Simulation summary

crystal, symmetry, case, observed, theory, remark, net magnetic moment [μB/atom]
CuAl3O6, "Pc, no. 7", -, -, r²SCAN, -, 0.00
W2Al3Ge, "P1, no. 1", -, -, r²SCAN, -, 0.00
Mg2PaPuO8, "Cmmm, no. 65", -, -, r²SCAN, -, 0.00
Zr3PdAl3Si2, "P-62m, no. 189", -, -, r²SCAN, -, 0.05
Y3CAs, Cmcm, -, -, r²SCAN, -, 0.00
NaSn4S8, "C2/m, no. 12", -, -, r2SCAN+rVV10, -, 0.00
Rh3Pt5, "Cmmm, no. 65", -, -, r²SCAN, -, 0.45
RaNpO3, "Imma, no. 74", -, -, r2SCAN+U, -, 0.00
Li2PuCl6, "P4_2/mnm, no. 136", -, -, r²SCAN, -, 0.44
FeMoO3, P-1, -, -, r2SCAN+U, the magnetic order is undecided, 0.00
Ba5Ag2Bi, "I4/mcm, no. 140", -, -, r²SCAN, -, 0.04
ordered MgHf0.5Zr1.5N3, "P6_3/mmc, no. 194", -, -, r²SCAN, -, 0.00
EuLu2O4, "Pnma, no. 62", -, "saturation moment per atom 1 μB (powder, in a saturating field, 1.8 K, SQUID magnetization to 5 T)", r²SCAN, -, 0.00
CaTi2SnO6, "Pmn2_1, no. 31", -, -, r²SCAN, -, 0.00
α-chromic oxide, -, -, -, r2SCAN+U, -, 0.00
Fe4Cd3Ge, "P4/mmm, no. 123", lattice fixed to that of Fe4Al3Ge, -, HSE06, -, 1.23